With r2SCAN+rVV10, we obtain for BaAgBi (space group P63/mmc) a highest mode slope of 5.5 cm-1/GPa, a highest mode Gruneisen parameter of 1.60, a least Gruneisen parameter of modes from 50 cm-1 of 0.3 and a bulk modulus of 38 GPa.
With r2SCAN+rVV10, we obtain for CuHg2AlSe4 (space group I-4) a highest mode slope of 8.0 cm-1/GPa, a highest mode Gruneisen parameter of 1.40, a least Gruneisen parameter of modes from 50 cm-1 of -0.1 and a bulk modulus of 63 GPa.
With r²SCAN, we obtain for ZrGa (space group I41/amd) a highest mode slope of 3.6 cm-1/GPa, a highest mode Gruneisen parameter of 1.74, a least Gruneisen parameter of modes from 50 cm-1 of 0.9 and a bulk modulus of 122 GPa.
Calculations on Hf5Sn4 (space group P63/mcm) with r²SCAN yield a highest mode slope of 3.1 cm-1/GPa, a highest mode Gruneisen parameter of 1.60, a least Gruneisen parameter of modes from 50 cm-1 of 1.0 and a bulk modulus of 119 GPa.
Calculations on FePt2 (space group I4/mmm) with r²SCAN yield a highest mode slope of 2.4 cm-1/GPa, a highest mode Gruneisen parameter of 2.14, a least Gruneisen parameter of modes from 50 cm-1 of 2.14 and a bulk modulus of 233 GPa.
With r²SCAN, we obtain for alpha-PbO2-type germanium dioxide a highest mode slope of 4.8 cm-1/GPa, a highest mode Gruneisen parameter of 1.55, a least Gruneisen parameter of modes from 50 cm-1 of -0.07 and a bulk modulus of 262 GPa. As measured, it has a bulk modulus of 256 GPa (powder, diamond-anvil X-ray diffraction).
Calculations on Ruddlesden–Popper BaLa2In2O7 with r²SCAN yield a highest mode slope of 8.0 cm-1/GPa, a highest mode Gruneisen parameter of 1.60, a least Gruneisen parameter of modes from 50 cm-1 of 0.47 and a bulk modulus of 135 GPa.